DFT results

formula; symmetry; case; method; remark; result; experiment
hexagonal Be; P6_3/mmc; -; HSE06+D3; -; "c33 445 GPa; c44 199 GPa; c66 159 GPa"; C33 336.4 GPa (hcp, single crystal), C44 162.5 GPa (hcp, single crystal, 298 K), C66 135.3 GPa (hexagonal)
Ta6Pd7; R-3m; on the lattice of Ta6Ni7; r²SCAN; -; "c33 728.5 GPa; c44 101.8 GPa; ν_VRH 0.352; longitudinal wave speed cL in a polycrystal 6.302 km/s; transverse sound velocity vt of the polycrystalline aggregate 3.015 km/s; elastic-constant Debye temperature TD 422.9 K"; -
trigonal Ti2CuAl9; P-3m1; -; PBEsol; -; "c33 203.3 GPa; c44 56.53 GPa; ν_VRH 0.239; longitudinal wave speed cL in a polycrystal 7.394 km/s; transverse sound velocity vt of the polycrystalline aggregate 4.330 km/s; elastic-constant Debye temperature TD 575.9 K"; -
wurtzite ZnSe; -; -; PBEsol; -; "c33 123.8 GPa; c44 23.30 GPa; ν_VRH 0.313; longitudinal wave speed cL in a polycrystal 4.374 km/s; transverse sound velocity vt of the polycrystalline aggregate 2.283 km/s; elastic-constant Debye temperature TD 270.0 K"; "ZnSe (F-43m): Poisson's ratio 0.28 (polycrystal, CVD), longitudinal speed of sound 4.27 km/s (298 K), transverse speed of sound 2.46 km/s; ZnSe (sphalerite, F-43m): Debye temperature 278 K (0 K)"
hexagonal NbW4RuC6; P-6m2; -; PBEsol; -; "c33 907.8 GPa; c44 224.1 GPa; ν_VRH 0.240; longitudinal wave speed cL in a polycrystal 7.191 km/s; transverse sound velocity vt of the polycrystalline aggregate 4.204 km/s; elastic-constant Debye temperature TD 637.2 K"; -
tetragonal IrPd2NiGe2; P-4m2; -; PBEsol; -; "c33 328.1 GPa; c44 37.29 GPa; free-carrier plasma energy averaged over all directions 3.971 eV; intraband plasma energy for polarisation parallel to the basal plane 4.220 eV; Drude ħω_p (c-axis component) 3.419 eV; direction-averaged ρλ 15.87 10⁻¹⁶ Ω m²"; -
tetragonal LiGdF4; I4_1/a; -; PBE0; -; "c33 155 GPa; c44 38.6 GPa; c66 27.4 GPa"; -
tetragonal CsNa2CuO2; I4/mmm; -; GAM; -; "c33 51.98 GPa; c44 3.65 GPa; ν_VRH 0.371"; -
MgAlGaHfO6; R3; -; PBEsol; -; "c33 274.0 GPa; c44 81.54 GPa; ν_VRH 0.293; longitudinal wave speed cL in a polycrystal 6.883 km/s; transverse sound velocity vt of the polycrystalline aggregate 3.723 km/s; elastic-constant Debye temperature TD 572.1 K"; -
alpha-BeH2; Ibam; -; HSE06; -; "c33 93.4 GPa; c44 32.7 GPa; c66 24.3 GPa"; -
TaNbW2Co8; P3m1; -; r²SCAN; -; "c33 503.1 GPa; c44 101.5 GPa; ν_VRH 0.300; longitudinal wave speed cL in a polycrystal 6.035 km/s; transverse sound velocity vt of the polycrystalline aggregate 3.226 km/s; elastic-constant Debye temperature TD 468.1 K"; -
tetragonal La2Rh4PdBi3; P-4m2; -; r²SCAN; -; "c33 139.5 GPa; c44 28.05 GPa; ν_VRH 0.387; longitudinal wave speed cL in a polycrystal 3.645 km/s; transverse sound velocity vt of the polycrystalline aggregate 1.567 km/s; elastic-constant Debye temperature TD 187.7 K"; -
tetragonal Rb2GaF5; P4/mmm; -; HISS; -; "c33 97.96 GPa; c44 11.58 GPa; ν_VRH 0.269; longitudinal wave speed cL in a polycrystal 3.467 km/s; transverse sound velocity vt of the polycrystalline aggregate 1.950 km/s; elastic-constant Debye temperature TD 241.9 K"; -
tetragonal CeRu2Si2; I4/mmm; -; LDA; -; "c33 252 GPa; c44 76.4 GPa; c66 123 GPa"; C33 121.5 GPa (tetragonal ThCr2Si2-type, 300 K, elastic constants reported in earlier work)
matlockite-type BaClF; P4/nmm; -; MS2; -; "c33 63.6 GPa; c44 20.3 GPa; c66 23.4 GPa"; C33 65.6 GPa (sound velocities), C44 20.4 GPa (sound velocities), C66 23.8 GPa (sound velocities)
rock-salt ZrN; -; -; vdW-DF3-opt2; -; "c33 568 GPa; c44 118 GPa; c66 118 GPa"; C44 138 GPa (295 K, neutron scattering)
EuF2; Fm-3m; -; r2SCAN+rVV10; -; "c33 128 GPa; c44 32.1 GPa; c66 32.1 GPa"; C44 29.91 GPa (single crystal)
Sb2GaN2As; P3m1; -; PBEsol; -; "c33 124.1 GPa; c44 39.49 GPa; ν_VRH 0.351; longitudinal wave speed cL in a polycrystal 4.318 km/s; transverse sound velocity vt of the polycrystalline aggregate 2.069 km/s; elastic-constant Debye temperature TD 261.2 K"; -
Ca2Ni3CuGaSi; P3m1; -; PBEsol; -; "c33 105.5 GPa; c44 20.27 GPa; ν_VRH 0.278; longitudinal wave speed cL in a polycrystal 5.082 km/s; transverse sound velocity vt of the polycrystalline aggregate 2.820 km/s; elastic-constant Debye temperature TD 362.4 K"; -
Ta2Nb3; I4/mmm; on the lattice of Ta2Mo3; r²SCAN; -; "c33 356.9 GPa; c44 45.44 GPa; ν_VRH 0.399; longitudinal wave speed cL in a polycrystal 5.048 km/s; transverse sound velocity vt of the polycrystalline aggregate 2.069 km/s; elastic-constant Debye temperature TD 274.2 K"; unstrained Nb0.6Ta0.4 (alloy, Im-3m): Debye temperature 260 K
tetragonal NiGaGe; P4/nmm; -; PBEsol; -; "c33 261.0 GPa; c44 63.58 GPa; free-carrier plasma energy averaged over all directions 5.565 eV; intraband plasma energy for polarisation parallel to the basal plane 5.845 eV; Drude ħω_p (c-axis component) 4.956 eV; direction-averaged ρλ 11.15 10⁻¹⁶ Ω m²"; -
tetragonal LaAu2ZnGe; I-4m2; -; PBEsol; -; "c33 120.3 GPa; c44 35.30 GPa; free-carrier plasma energy averaged over all directions 4.686 eV; intraband plasma energy for polarisation parallel to the basal plane 5.096 eV; Drude ħω_p (c-axis component) 3.733 eV; direction-averaged ρλ 14.72 10⁻¹⁶ Ω m²"; -
tetragonal Ba4PTe2Br; I4/mmm; -; HSE06; -; "c33 48.81 GPa; c44 11.98 GPa; ν_VRH 0.260; longitudinal wave speed cL in a polycrystal 3.314 km/s; transverse sound velocity vt of the polycrystalline aggregate 1.889 km/s; elastic-constant Debye temperature TD 181.3 K"; -
rhombohedral Ca4N2HBr; R-3m; -; PBEsol+D3; -; "c33 91.56 GPa; c44 37.08 GPa; ν_VRH 0.214; longitudinal wave speed cL in a polycrystal 6.070 km/s; transverse sound velocity vt of the polycrystalline aggregate 3.662 km/s; elastic-constant Debye temperature TD 466.1 K"; -
tetragonal Rb2KPdCl6; I4/m; -; PBEsol; -; "c33 40.75 GPa; c44 2.79 GPa; ω_max(Γ) of the simulation cell 323.4 1/cm; ν_VRH 0.367; longitudinal wave speed cL in a polycrystal 3.046 km/s; transverse sound velocity vt of the polycrystalline aggregate 1.396 km/s"; -
tetragonal CaCo2Sn2; I4/mmm; -; r²SCAN; -; "c33 137.3 GPa; c44 37.19 GPa; ν_VRH 0.297; longitudinal wave speed cL in a polycrystal 4.586 km/s; transverse sound velocity vt of the polycrystalline aggregate 2.465 km/s; elastic-constant Debye temperature TD 303.3 K"; -
orthorhombic ZrSi2; Cmcm; -; OFR2; -; "c33 287 GPa; c44 106 GPa; c66 110 GPa"; -
tetragonal Y2O2BrI; P4mm; -; rVV10; -; "c33 32.53 GPa; c44 13.56 GPa; ν_VRH 0.236"; -
tetragonal SrRu2GeP; I4mm; -; BEEF-vdW; -; "c33 76.03 GPa; c44 54.95 GPa; ν_VRH 0.202"; -
trigonal NbWMoSe6; P3m1; -; GFN1-xTB (tight binding); doubtful: it relaxed to a cell whose proportions differ from the given one's by over 8%; "c33 97.47 GPa; c44 11.80 GPa; ν_VRH 0.281"; -
half-Heusler HfNiSn; F-43m; -; HSE06; -; "c33 264 GPa; c44 83.2 GPa; c66 83.2 GPa"; -
hexagonal Hf3RhCo2Al3; P-62m; -; r²SCAN; -; "c33 177.9 GPa; c44 101.7 GPa; ν_VRH 0.338; longitudinal wave speed cL in a polycrystal 4.973 km/s; transverse sound velocity vt of the polycrystalline aggregate 2.458 km/s; elastic-constant Debye temperature TD 327.7 K"; -